{"compound": "InN", "system": "at 6 GPa", "observed": "InN (P63mc) at ambient pressure: volume = 15.39 Å³/atom (diffraction)", "method": "GFN1-xTB (tight binding)", "average volume per atom [Å³ per atom]": 16.3}
{"compound": "CrB-type CaSi", "system": "at 2 GPa", "method": "GGA-PBE", "remark": "doubtful", "mean carrier speed at the Fermi energy [10⁵ m/s]": 3.471}